Simulation summary

Crystal; Space group; Theory; 300 K volume [Å^3/atom]; ρ(300 K) [g/cm^3]; Bulk modulus without zero-point or thermal effects [GPa]; Incompressibility at 0 K [GPa]; Incompressibility at 300 K [GPa]; C_p(300 K) [J/(mol K)]; measured
Be2Si2As3P; C2; r2SCAN; 18.50; 3.70; 88; 86; 85; 160.8; -
cubic AlSb; -; r2SCAN+rVV10; 29.36; 4.21; 58; 57; 56; 45.4; volume 28.86 Å³/atom (diffraction), density 4.26 g/cm³ (300 K), bulk modulus 59.3 GPa (single crystal, 300 K), heat capacity 45.68 J/(mol K) (sphalerite, 273.2 K, calorimetry)
C11b MoSi2; -; r2SCAN; 13.47; 6.25; 218; 213; 211; 64.2; volume 13.42 Å³/atom (diffraction), density 6.3 g/cm³ (theoretical (full) density), bulk modulus 188.7 GPa (tetragonal, 298 K, about 95% dense, 5.966 g/cc), heat capacity 64.86 J/(mol K) (303 K, 97.8% MoSi2, with Fe2O3 impurity)
ordered In0.75Ga0.25N; Cm; r2SCAN; 14.59; 6.69; 150; 146; 145; 38.4; -
intermetallic AuGa; Pnma; r2SCAN; 18.06; 12.26; 101; 98; 86; 50.8; volume 17.14 Å³/atom (diffraction)
ordered Mg0.75Zn0.25O; Cm; r2SCAN; 11.92; 3.52; 128; 124; 123; 37.4; -
ordered Hf0.5Zr0.5O2; P-1; r2SCAN; 11.77; 7.84; 188; 191; 193; 57.0; -
1T-PdTe2; -; r2SCAN+rVV10; 24.75; 8.09; 61; 60; 55; 74.7; volume 23.90 Å³/atom (113 K, diffraction), density 8.29 g/cm³ (CdI2 type, polycrystal), bulk modulus 62.9 GPa (trigonal layered CdI2-type, powder, 300 K, high-pressure XRD), heat capacity 76.6 J/(mol K) (merenskyite, 298.15 K)
Nb3Si2 (niobium silicide); P4/mbm; r2SCAN; 15.99; 6.95; 202; 199; 196; 112.5; -
BaNi4O8 (barium nickel oxide); R-3m; r2SCAN+U; 13.78; 4.63; 94; 92; 91; 233; -
Ni3Ga7; Im-3m; r2SCAN; 14.83; 7.44; 117; 115; 111; 244; -
Ru3IrO8 (ruthenium iridium oxide); Immm; r2SCAN; 10.59; 8.15; 265; 258; 256; 216; -